tetragonal Mg2Pd2In (space group P4/mbm, #127)
functional: r2SCAN
average atomic basin volume of magnesium from Bader analysis: 5.9 Å^3
average atomic basin volume of palladium from Bader analysis: 26.9 Å^3
average atomic basin volume of indium from Bader analysis: 23.5 Å^3

cubic TiRuCoAl (space group F-43m, #216)
functional: SevenNet-0 (machine-learned potential)
volume: 13.4 Å³ per atom

trigonal Co3NiSn2 (space group P3, #143)
functional: r2SCAN
formation enthalpy: 0.01 eV atom⁻¹

monoclinic Ag3GeP7 (space group P21/m, #11)
functional: r2SCAN
average atomic basin volume of silver from Bader analysis: 19.8 Å^3
average atomic basin volume of germanium from Bader analysis: 17.3 Å^3
average atomic basin volume of phosphorus from Bader analysis: 19.2 Å^3

ScZr2Ag (space group Pmma)
functional: r2SCAN
average atomic basin volume of scandium from Bader analysis: 13.1 Å^3
average atomic basin volume of zirconium from Bader analysis: 23.3 Å^3
average atomic basin volume of silver from Bader analysis: 27.1 Å^3

orthorhombic Y7In3N2 (space group Cmmm, #65), (110) surface plane, terminated by a half layer of Y, with YN, Y and In beneath
functional: r2SCAN
change in distance of the outermost Y atoms from the slab midplane on relaxation: 0.00 Å

monoclinic Mg3In2Ga2 (space group C2/m, #12)
functional: r2SCAN
formation enthalpy: -0.05 eV atom⁻¹

NiO (space group Fm-3m)
functional: HSE06+D3
remark: D3 may have made this false
ε_inf: 5.12
lab value: electronic permittivity 5.7 (experimental column of Table I)

monoclinic UO2(IO3)2 (space group P21/c, #14)
functional: r2SCAN
incompressibility: 27 GPa

monoclinic PbTiO3 (space group Cc, #9)
functional: r2SCAN
Pb 6s orbital occupancy per atom: 1.7
centre of gravity of the occupied Pb 6s states with respect to the top of the valence band: -5.44 eV
Pb 6p orbital occupancy per atom: 1.0
centre of gravity of the occupied Pb 6p states with respect to the top of the valence band: -2.69 eV
Ti 3d orbital occupancy per atom: 2.0
centre of gravity of the occupied Ti 3d states with respect to the top of the valence band: -3.08 eV

orthorhombic Ti4SiC2S (space group Amm2, #38)
functional: PBEsol+DMFT
largest screened d-shell local moment in the paramagnetic phase: 0.069 Bohr magnetons
maximum instantaneous local moment of a d shell: 1.560 Bohr magnetons
ratio of the quasiparticle effective mass to the band mass: 1.103

tetragonal Sr2AgAu4Sb3 (space group P-4m2, #115)
functional: HSE06
calculated electronic band gap Eg with SOC included: 0.00 eV